Computed values

compound, space group, system, experiment, theory, remark, result
tetragonal Rb2ClBr, "P4/mmm, tetragonal", "biaxial ε_∥ = +1.5%, (001) plane", -, PET-OMAD-S (machine-learned potential), -, energy difference ΔE with respect to the unstrained lattice 1.898 meV/atom; average in-plane stress (tensile positive) 0.626 GPa
hcp Hf, -, at a pressure of 2 GPa, -, CHGNet 0.3.0 (machine-learned potential), -, lowest Γ-point phonon frequency excluding acoustic modes (imaginary reported as negative) 31.25 cm⁻¹
RbLi3TiSe4, P-43m, -, -, r²SCAN+rVV10, -, calculated density 2.93 g/cm³; cohesive energy 3.75 eV/atom
tetragonal MgV2O6, "I4122, tetragonal", -, -, r2SCAN, -, magnetization M 0.00 μB per atom
zinc-blende GaAs, F-43m, -1% uniaxial strain along [110], "unstrained GaAs (cubic, F-43m): band gap = 1.4 eV (298 K)", PBE, doubtful: the gap is so narrow that the bands may be crossed or inverted, theoretical minimum direct energy gap 0.141 eV
B2 LaAg, -, -, -, r2SCAN, -, calculated density 7.37 g/cm³; signed distance to the hull of all other phases (positive above) 7 meV/atom; cohesive energy 3.66 eV/atom; electronic density of states at the Fermi level N(E_F) 0.74 per eV per atom
Co6Ga2Se7S2, P31m, -, -, r2SCAN, -, calculated density 5.08 g/cm³; signed distance to the hull of all other phases (positive above) 22 meV/atom; cohesive energy 3.85 eV/atom
face-centered cubic Pt, -, "+3% equibiaxial strain in (001), other strain components zero", -, PBEsol, -, ρλ perpendicular to the c-axis 3.682 10⁻¹⁶ Ω m²; ρλ figure of merit for c-axis transport 3.585 10⁻¹⁶ Ω m²; energy difference ΔE with respect to the unstrained lattice 46.28 meV/atom; average in-plane stress (tensile positive) 15.08 GPa
orthorhombic Li2BC3N3, "Pmmn, orthorhombic", -, -, r2SCAN, -, calculated density 1.30 g/cm³; signed distance to the hull of all other phases (positive above) 511 meV/atom; cohesive energy 5.39 eV/atom
orthorhombic MnCoSi4, "Pmmm, orthorhombic", -, -, r2SCAN, -, mean atomic volume 12.5 Å^3/atom
AgBr, P-3m1, -, -, HSE06 with spin-orbit coupling, -, "ΔE_g (smallest vertical gap minus band gap, HSE06 with SOC) 0.00 eV; E_g(HSE06) − E_g(HSE06+SOC) 0.08 eV"
triclinic ICl3, "P-1, triclinic", -, formation enthalpy = -89 kJ/mol (298 K), r²SCAN+D4, -, formation energy from the elements -0.33 eV/atom
orthorhombic AlWO4, "Immm, orthorhombic", -, AlWO4 (C2/m): density = 7.69 g/cm³ (single crystal), r2SCAN, -, calculated density 7.65 g/cm³; signed distance to the hull of all other phases (positive above) 9 meV/atom; cohesive energy 6.52 eV/atom
MgAg5Ga3, R-3c, -, -, PBE, -, calculated density 7.98 g/cm³; signed distance to the hull of all other phases (positive above) 30 meV/atom; cohesive energy 2.51 eV/atom; electronic density of states at the Fermi level N(E_F) 0.29 per eV per atom
ZrVS2Se2, Pm, "sheet, 1 layer", -, PBE+D3(BJ), -, cleavage energy E_cl 0.52 J m⁻²
hexagonal Mg2Ir3Al, "P63/mmc, hexagonal", -, -, r2SCAN, -, mean atomic volume 15.9 Å^3/atom
orthorhombic Cs2Sr(N3)4, "Cmcm, orthorhombic", -, volume = 18.13 Å³/atom (diffraction), r2SCAN, -, mean atomic volume 18.2 Å^3/atom
Ti3V2Ge3, P63/mcm, +1.6% uniaxial strain along [0001], -, r2SCAN, -, average strain perpendicular to the loading direction -0.162 %
LuOF, R-3m, -, -, PBEsol, -, VRH shear modulus G 69.32 GPa; aggregate Young's modulus Y (VRH) 181.1 GPa; elastic constant C11 255.3 GPa; elastic constant C12 115.4 GPa; elastic constant C13 111.0 GPa
cubic Ca3AsI3, "I4132, cubic", -, -, r²SCAN+rVV10, -, calculated density 4.04 g/cm³; signed distance to the hull of all other phases (positive above) -20 meV/atom; cohesive energy 3.77 eV/atom
olivine-type Mg2GeSe4, -, -, -, "r²SCAN, of the electrons alone, at long wavelengths", -, real part of the refractive index 2.447; optical anisotropy Δn 0.201
perovskite-type LaRh3B, -, -, -, r2SCAN, -, 300 K resistivity of 8-nm-wide square nanowires calculated with the r²SCAN functional 45.2 uOhm cm
orthorhombic Cr3O8, "Pnnm, orthorhombic", element: Li, -, r²SCAN+U, -, theoretical E_g (Li-filled) 0.00 eV
tetragonal GeTe, "P41, tetragonal", NM calculation, GeTe (Fm-3m): volume = 26.81 Å³/atom (diffraction), r²SCAN+rVV10, -, mean atomic volume 26.8 Å^3/atom
NaV6O15F, Amm2, -, -, r2SCAN, -, maximum local spin moment 0.000 μB
cubic MgIr2Al, "Fm-3m, cubic", -, -, PBEsol, -, ρ(300 K) for 8 nm × 8 nm wire 10.4 uOhm cm
rutile GeO2, "P42/mnm, tetragonal", Pnnm before geometry optimization, volume = 9.26 Å³/atom (diffraction), revPBE+D3(BJ), -, mean atomic volume 9.6 Å^3/atom
cubic CeMgF6, "Fm-3m, cubic", "ion: Mg, by: vacancy, directions: 1", -, "r²SCAN (on a learned potential's structures, which DFT didn't relax again where its forces were small, with any size correction from that potential's own relaxations)", -, Mg vacancy migration barrier along the lowest-energy path 2.10 eV
cubic TaC, -, -, "resistivity = 30 μΩ cm (fcc, pyrolytic deposit)", r2SCAN, -, electron-phonon resistivity at 300 K 19.8 uOhm cm
Sr2CuO2Br2, I4/mmm, -, -, r²SCAN+rVV10, -, calculated density 5.26 g/cm³; cohesive energy 4.62 eV/atom
Lu2GaAlO6, P-6m2, -, -, LDA, -, harmonic mean of the directional hole effective masses 1.169 m0
hcp Zn, P63/mmc, -, -, PET-OMAD-S (machine-learned potential), -, lowest Γ-point phonon frequency excluding acoustic modes (imaginary reported as negative) 66.68 cm⁻¹